Computed values

Calculations on holes in GaAl2P3 (Cc) with HSE06+SOC yield an absolute Seebeck coefficient S(T = 600 K) at doping level N = 1e+18 cm⁻³ of 663 μV K⁻¹, an absolute Seebeck coefficient S(T = 600 K) at doping level N = 1e+19 cm⁻³ of 465 μV K⁻¹, an absolute Seebeck coefficient S(T = 600 K) at doping level N = 1e+20 cm⁻³ of 271 μV K⁻¹ and an absolute Seebeck coefficient S(T = 600 K) at doping level N = 1e+21 cm⁻³ of 102 μV K⁻¹.
Calculations on MoSi2-type ZnTi2 with r2SCAN yield an ε2 at 3 eV excluding the intraband (Drude) term of 12 and an ε2 at 5 eV excluding the intraband (Drude) term of 5.2.
Calculations on RbH(100)/MgF2(100) with r²SCAN+rVV10 yield a W_sep of 0.347 J/m^2, a d_min (film–substrate) of 1.90 angstrom and an interfacial dipole energy of -1.68 eV.
With r2SCAN, we obtain for ZnSiP (C2/m) a Zn-site Vzz of 12.6 ×10²¹ V/m², an asymmetry parameter η of the Zn EFG tensor of 0.06, an absolute value of the nuclear quadrupole coupling constant of zinc of 37.1 MHz, a highest zero-field quadrupole resonance frequency of the Zn nuclei of 11.1 MHz, a Si-site Vzz of 1.75 ×10²¹ V/m² and an asymmetry parameter η of the Si EFG tensor of 0.23.
With r²SCAN+rVV10 with HSE06 band edges, we obtain for CuInS2(110) on top of K2SiF6(110) a valence band step from the substrate to the film of 5.04 eV and a conduction band step from the substrate to the film of -3.98 eV.
With r²SCAN+rVV10, we obtain for AlPtSr2 (R3m) an Al-site Vzz of 3.28 ×10²¹ V/m², an asymmetry parameter η of the Al EFG tensor of 0.00, an absolute value of the nuclear quadrupole coupling constant of aluminum of 11.6 MHz and a highest zero-field quadrupole resonance frequency of the Al nuclei of 3.49 MHz.
With r2SCAN, we obtain for Sn substituting for Ga in GaAl2BN4 (I-4) (1 in 5) (remark: doubtful: the k-mesh, or the interpolation on it, may be too coarse) a unit cell dimension a of 4.256 angstrom, a lattice constant c of 8.445 angstrom, a ⟨d⟩ from the doped site to its 4 NNs of 2.074 angstrom and a relative variation of the volume per atom of 2.080 %.
With r2SCAN, we obtain for Sc3PtGa2AlGe2 (Amm2) a calculated energy gap including spin-orbit interaction of 0.00 eV.
With r2SCAN, we obtain for orthorhombic OsB2 (Pmmn) a dω/dP of the highest-frequency phonon of 3.7 cm-1/GPa, a Grüneisen parameter γi of the highest-wavenumber mode of 1.39, a γ_min for phonon modes with ω ≥ 50 cm-1 of 1.05 and a B0 of 320 GPa. In experiments on it, the bulk modulus is 365 GPa (X-ray diffraction under pressure).
With r²SCAN+rVV10 with HSE06 band edges, we obtain for Bi12SiO20(110) on top of AlGaAs2(112) [zincblende (110)] a valence band step from the substrate to the film of -2.03 eV.
With r2SCAN, we obtain for TiHf5N5 (C2/m) an unscreened intraband plasma energy of 3.92 eV, a lowest of the three principal unscreened plasma energies of 3.42 eV, an energy of the lowest plasmon mode of 19.78 eV, a plasmonic FOM (−Re ε/Im ε) at 633 nm of 0.55, a solar energy absorption of an opaque layer of 38 % and a visible light transmittance of a 10 nm film of 36 %.
Calculations on C10H11N3O2 (P-1) with r²SCAN+rVV10 yield an effective mass of electrons at an angle of 9° to the crystallographic b axis of 4.1 m_e and an electron m* at 9° relative to the a axis of 14 m_e.
Calculations on LiAgPtF6 (P-31c) with r2SCAN yield a silver 4d occupation number per atom of 9.9, a barycentre of the filled part of the Ag 4d band referenced to the valence band edge Ev of -0.75 eV, a platinum 5d occupation number per atom of 7.4, a barycentre of the filled part of the Pt 5d band referenced to the valence band edge Ev of -4.00 eV, a fluorine 2p occupation number per atom of 5.6 and a barycentre of the filled part of the F 2p band referenced to the valence band edge Ev of -4.51 eV.
Calculations on orthorhombic W3Sc2O12 with r2SCAN yield a phonon cut-off frequency ν_max of 1031 cm^-1, a mean phonon frequency of 384 cm^-1, a Debye temperature θD from the average phonon frequency of 736 K, a largest phonon band gap of 400 cm^-1, a zero-point energy correction of 71.3 meV/atom and a mass-specific isochoric heat capacity at 298 K of 0.377 kJ/(kg K).
Calculations on Mg(NO3)2·2H2O (P21/c) with r²SCAN+rVV10 yield a bulk-to-shear modulus ratio of 1.44, a speed of longitudinal sound waves of 4.90 km/s, a shear sound velocity of 2.94 km/s, an average sound velocity of 3.25 km/s, a Debye temperature TD of 458 K and a theoretical minimum κL of 1.3 W/mK.
With r2SCAN, we obtain for Ni2Fe (Cmcm) a DOS at EF of 0.99 per eV per atom.
Calculations on Au2K8OSe (Cmmm) with r2SCAN yield a volume-normalised absorption cross-section of a small spherical particle in water over 400–700 nm of 17 μm²/μm³ and a volume-normalised absorption cross-section of a small spherical particle in water over 700–1350 nm of 17 μm²/μm³.
With r²SCAN+rVV10, we obtain for Ga2Cs4S5 (P-1) a conduction-band density-of-states effective mass of 1.8 m_e, a CB effective density of states at room temperature of 6.1e+19 cm^-3, a CB1–CB2 separation of 0.04 eV, an effective hole mass of 12 m_e, a m*_DOS,h of 8.5 m_e and a hole effective density of states (Nv) at room temperature of 6.2e+20 cm^-3.
Calculations on As vacancy in SrZn2(AsO4)2 (P21/c) (site 4e at 0.45 0.7 0.06) with r²SCAN with HSE06 band edges yield a ZPL (e⁻ capture at q = +1) of 2.79 eV and a Franck-Condon shift dFC for capture of an electron by a center of charge +1 of 1.98 eV.
With r²SCAN+rVV10, we obtain for a random alloy of GaTe0.364Se0.636 (P63/mmc) an enthalpy of formation of -0.57 eV/atom.
With HSE06, we obtain for MgZnSi (F-43m) a ν_VRH of 0.288, a speed of sound (longitudinal, polycrystalline) of 5.606 km/s, a polycrystalline shear wave velocity of 3.058 km/s and a θD from the mean sound velocity of 387.8 K.
With r2SCAN, we obtain for FeCo3S8 (R-3) an on-site magnetic moment m_Co of 1.06 μB and an on-site magnetic moment m_Fe of -0.07 μB.
With r²SCAN and r²SCAN+rVV10, we obtain for MgZnSe2 (Cm) a high-frequency dielectric constant of 5.19, a vibrational part of the static dielectric constant of 2.72, a n of 2.28, a birefringence δ of 0.032, a sub-bandgap reflectance of 0.152 and an electronic polarizability of 13.5 Å³ per formula unit.
Calculations on PtSi2O4 (P21/c) with GW (G0W0@HSE06) yield a calculated VBM–CBM gap of 2.90 eV.